Pb2MnSiO6 (C2/c)
functional: r2SCAN+U
theoretical density: 7.33 g cm⁻³
signed distance to the hull of all other phases (positive above): 22 meV/atom

Cs2MnO4 (Pnma), double counting: following, kelvin: 600
functional: PBEsol+DMFT at 600 K
share of the density of states projected onto magnetic ions at the poorer edge of that gap: 0.0 %

Ta (Im-3m), +1% biaxial strain in the (001) plane
functional: PBEsol
remark: doubtful
e-ph resistivity at 300 K (I ∥ ab): 13.15 micro-ohm cm
dimensionless electron–phonon coupling λ_el-ph: 0.957
measured: unstrained Ta (Im-3m): resistivity 12.3 μΩ cm (298 K, electrical conductivity), electron–phonon coupling constant 0.65 (by McMillan's formula, from Tc and Debye temperature, mu* = 0.13)

B1 BaS, ε_biax = +1.5% in the (111) plane, all other strains zero
functional: revPBE
effective mass of electrons: 0.47 m0

fluorite-type LuH2
functional: PW91
average DOS within approximately ±0.2 eV of the Fermi level: 0.195 states/eV per atom
⟨v_F⟩: 7.159 10⁵ m/s

Pd3PtIn4 (Im-3m)
functional: r2SCAN
mean atomic volume: 17.5 Å³ per atom

SrIn3 (P63/mmc)
functional: r2SCAN
flat-surface absorptance averaged over the solar spectrum: 29 %
localised surface plasmon Q factor (−ε_1/ε_2) for 633 nm light: 0.92
633 nm reflectivity: 73 %
visible light transmission (VLT) at 10 nm film thickness: 25 %
reflectivity difference ΔR between polarisations at λ = 633 nm: 16 points
second-largest principal plasma energy ħω_p as a fraction of the largest: 0.74

CaMn3Fe3GeP3 (P-6m2)
functional: PBE
theoretical density: 6.22 g cm⁻³
signed distance to the hull of all other phases (positive above): 108 meV/atom
atomisation energy per atom: 4.34 eV atom⁻¹
electronic density of states at the Fermi level N(E_F): 0.53 per eV per atom

orthorhombic Ca4LaSbTe4 (Cmcm, orthorhombic)
functional: HSE06
computed lowest direct bandgap: 0.98 eV

rock-salt TaC (Fm-3m, cubic), pressure: 5 GPa
functional: TPSS
average DOS within approximately ±0.2 eV of the Fermi level: 0.310 states/eV per atom
⟨v_F⟩: 9.704 10⁵ m/s

rock-salt YS (Fm-3m, cubic), ε_biax = +1.6% in the (001) plane, all other strains zero
functional: rev-vdW-DF2
average DOS within approximately ±0.2 eV of the Fermi level: 0.462 states/eV per atom
⟨v_F⟩: 8.575 10⁵ m/s
strain energy E_s: 8.769 meV/atom
average in-plane stress (tensile positive): 3.951 GPa

tetragonal ordered YCd0.5Hg0.5 (P4/mmm, tetragonal)
functional: PET-OMAD-S (machine-learned potential)
polycrystalline shear wave velocity: 1.775 km s⁻¹
Debye temperature derived from elastic moduli: 202.8 K

hexagonal Os (P6_3/mmc, hexagonal)
functional: r2SCAN
average DOS within approximately ±0.2 eV of the Fermi level: 0.573 states/eV per atom
⟨v_F⟩: 8.195 10⁵ m/s
direction-averaged ω_p: 8.617 eV
in-plane Drude plasma frequency: 8.078 eV
Drude ħω_p (c-axis component): 9.605 eV
direction-averaged ρλ: 5.590 10⁻¹⁶ Ω m²

monoclinic K2Li2Be3F10 (P2/c, monoclinic)
functional: r2SCAN+rVV10
theoretical density: 2.42 g cm⁻³
signed distance to the hull of all other phases (positive above): 30 meV/atom
atomisation energy per atom: 4.87 eV atom⁻¹

cubic Th2HgTe (Fm-3m, cubic)
functional: r2SCAN+rVV10
formation energy: -0.61 eV atom⁻¹

GaBAsSb (R3m)
functional: PBEsol
softest optical mode frequency at q = 0 (negative if unstable): 69.98 cm^-1

tetragonal Cs6K2O (I4/mmm, tetragonal)
functional: HSE06
computed energy gap: 0.00 eV

Ru2Pt (P-3m1)
functional: CHGNet 0.3.0 (machine-learned potential)
elastic tensor component C44: 60.06 GPa
Poisson's ratio from the Hill-averaged bulk and shear moduli: 0.381
speed of sound (longitudinal, polycrystalline): 4.818 km s⁻¹
polycrystalline shear wave velocity: 2.110 km s⁻¹
Debye temperature derived from elastic moduli: 290.2 K

C11b Ti2Pd, (001) biaxial strain, ε = +1.5%
functional: vdW-DF-cx
average DOS within approximately ±0.2 eV of the Fermi level: 0.612 states/eV per atom
⟨v_F⟩: 4.242 10⁵ m/s

tetragonal ordered Rb0.5Li0.5F (I-42d, tetragonal)
functional: r2SCAN+rVV10
mean atomic volume: 14.8 Å³ per atom
measured: Rb0.5Li0.5F (C2/c): volume 15.92 Å³/atom (diffraction)

monoclinic Mg10Ge2Sb2Te3 (C2, monoclinic)
functional: PBE
mean atomic volume: 29.0 Å³ per atom

cubic ordered Cs0.5Rb0.5PdF3 (Fm-3m, cubic)
functional: r2SCAN+rVV10
theoretical density: 5.65 g cm⁻³
signed distance to the hull of all other phases (positive above): 1 meV/atom
atomisation energy per atom: 3.76 eV atom⁻¹

Ga3AsP2 (I-4m2)
functional: r2SCAN
largest principal effective mass of holes: 0.414 m0
vertical energy spacing from the valence band edge to the next band below: 0.00 eV
electron Fermi surface complexity factor: 8.4

orthorhombic WGeSi (Ibam, orthorhombic)
functional: PBEsol
average DOS within approximately ±0.4 eV of the Fermi level: 0.199 states/eV per atom

hcp Mg
functional: PBE+rVV10L
bulk resistivity × MFP, c direction: 9.213 10⁻¹⁶ Ω m²

hexagonal ordered Ta1.5Nb1.5Te4 (P-6, hexagonal)
functional: r2SCAN+rVV10, from the Fermi surface
mean free-carrier plasma frequency ω_pl: 1.78 eV

Tc4RuB2 (C2/c)
functional: r2SCAN
mean atomic volume: 11.8 Å³ per atom

SnF2 (Fm-3m)
functional: r2SCANh
formation energy: -2.25 eV atom⁻¹
measured: SnF2 (C2/c): formation enthalpy -648.5 kJ/mol (298.15 K)

tetragonal AlBAs2 (P-4m2, tetragonal)
functional: PET-OMAD-S (machine-learned potential)
isotropic shear modulus μ (Hill approximation): 52.17 GPa
Young's modulus (Voigt–Reuss–Hill average): 131.4 GPa
elastic tensor component C11: 165.8 GPa
elastic tensor component C12: 34.10 GPa
elastic tensor component C13: 63.23 GPa
elastic tensor component C33: 168.5 GPa

hexagonal Sc2NiAs2 (P6_3mc, hexagonal)
functional: r2SCAN
theoretical density: 5.66 g cm⁻³
signed distance to the hull of all other phases (positive above): 10 meV/atom
atomisation energy per atom: 4.97 eV atom⁻¹
electronic density of states at the Fermi level N(E_F): 0.11 per eV per atom

orthorhombic Sm3FeO6 (Cmc2_1, orthorhombic)
functional: r2SCAN+U
mean atomic volume: 14.3 Å³ per atom

hexagonal GaAl2N3 (P6_3mc, hexagonal), shear strain of +3.6% between the [1-100] and [0001] directions
functional: GLLB-SC
computed energy gap: 4.71 eV
measured: GaAl2N3 (alloy, P63mc): band gap 4.87 eV (film, optical transmittance and reflectance)